DFT results

tetragonal PbTiO3(210)/AlSb(110) heterojunction; r2SCAN+rVV10 with HSE06 band edges; valence offset (film less substrate): -2.21 eV; conduction offset (film less substrate): -0.904 eV
NaCuCd2F8 (Cmmm); DFT (r2SCAN); energy above hull: 33 meV/atom; cohesive energy: 3.47 eV/atom; density: 4.69 g/cm³
rhombohedral platinum(IV) selenide (R-3m); DFT (LDA); formation energy: -0.37 eV/atom
monoclinic InTl3Ba4As4 (Cm); DFT (r2SCAN); formation energy: -0.91 eV/atom
orthorhombic SnInZr (Cmcm), (001) facet, 8.3 Å slab; v2-sregTM; density of states within about 0.2 eV of the Fermi level: 0.718 states/eV per atom
CsCl-type caesium auride; DFT (LDA); volume: 33.1 Å³/atom; vs measured: volume = 38.60 Å³/atom (293 K, diffraction)
hexagonal Al3IrNiCoZr3 (P-6); DFT (r2SCAN); states at Fermi level with spin-orbit coupling: 0.48 per eV per atom; cohesive energy with spin-orbit coupling: 5.54 eV/atom
LiF(100) on cubic ZnS(110); r2SCAN+rVV10; work of separation: 0.205 J/m²; shortest distance across: 2.40 Å; interface dipole: -1.29 eV
tetragonal MnK3H5 (I4/mcm); DFT (r2SCAN); energy above hull: 0.0 meV/atom; cohesive energy: 2.18 eV/atom; density: 1.79 g/cm³
Sc6NiCu5 (Cmmm); DFT (r2SCAN); plasma frequency: 4.65 eV; rms Fermi velocity: 4.76 ×10⁵ m/s; resistivity times mean free path: 11.4 ×10⁻¹⁶ Ω m²; lowest plasma frequency: 4.33 eV; highest plasma frequency: 5.10 eV; resistivity times mean free path along best axis: 9.89 ×10⁻¹⁶ Ω m²
tetragonal Ir2RaAs2 (I4/mmm); DFT (r2SCAN); formation energy: -0.69 eV/atom
monoclinic Cu2YSrBaTlO7 (Pm); r2SCAN+U; volume: 13.9 Å³/atom
triclinic VPdTe6 (P-1); r2SCAN+rVV10; states at the Fermi level per eV per atom of its element (Pd 4d): 0.21; states at the Fermi level per eV per atom of its element (V 3d): 0.73; states at the Fermi level per eV per atom of its element (Te 5s): 0.019; states at the Fermi level per eV per atom of its element (Te 5p): 0.35
orthorhombic Pd2Mg5Ba (Immm); r2SCAN+rVV10; net magnetic moment: 0.00 μB/atom
InGeTe2 (R-3m), (10-11) surface, ending in half a plane of In over Te; r2SCAN+rVV10; surface energy: 0.41 J/m2
ZrNiCu (Cmcm), neutral Zr vacancy, Zr-rich; DFT (r2SCAN); unrelaxed formation energy: 3.90 eV
Mg3BN3 (P4/mmm), +1.2% shear strain between [110] and [001]; DFT (r2SCAN); lowest optical phonon at the zone centre (negative if imaginary): 153.9 cm⁻¹; mean lattice thermal conductivity at 300 K: 16.66 W/(m K); lattice thermal conductivity across the c axis at 300 K: 18.51 W/(m K); lattice thermal conductivity along the c axis at 300 K: 12.95 W/(m K); mean lattice thermal conductivity at 300 K with a single isotope of each element: 17.17 W/(m K)
Fm-3m Ag(111) on Fm-3m CoSi2(111); r2SCAN+rVV10; work of separation: 2.30 J/m²; shortest distance across: 2.45 Å; contact potential: -0.639 eV
Ca2GaGe (Amm2); DFT (r2SCAN); field gradient Vzz (Ga): -3.00 ×10²¹ V/m²; field gradient's asymmetry (Ga): 0.06; quadrupole coupling size (Ga): 12.4 MHz; highest NQR line (Ga): 6.20 MHz; field gradient Vzz (Ge): -3.87 ×10²¹ V/m²; field gradient's asymmetry (Ge): 0.93
amorphous Si0.9B0.1O1.95 on 4H-SiC; dielectric-dependent PBE0 (remark: a learned potential made the glass); theoretical insulator gap: 10.020 eV
hexagonal Sc5Si3 (P6_3/mcm), iron replacing silicon (Fe_Si), substitution level 1/12; HISS; density of states within about 0.4 eV of the Fermi level: 0.404 states/eV per atom
orthorhombic Al3Mo2Sr3 (Cmcm); DFT (r2SCAN) (remark: the magnetic order is undecided); largest atomic moment: 0.07 μB; magnetisation: 0.01 T; size of the spin polarisation at Fermi level: 9 %
triclinic BiLaSrBaO6 (P-1); r2SCAN shifted to the HSE06 gap; onset of direct absorption at 1 per μm: 4.00 eV; theoretical onset above band gap: 0.49 eV; onset of direct absorption at 10 per μm: 4.25 eV; direct absorption at 589 nm: 0.00 per μm; efficiency of an ideal solar cell 0.5 μm thick by direct absorption: 0.0 %
monoclinic ordered RbSe0.5S1.5 (C2/c); r2SCAN+rVV10 shifted to the HSE06 gap; refractive index at 589 nm (at 56° from c): 2.26; refractive index at 589 nm (at 26° from a): 2.03; refractive index at 589 nm (along b): 2.71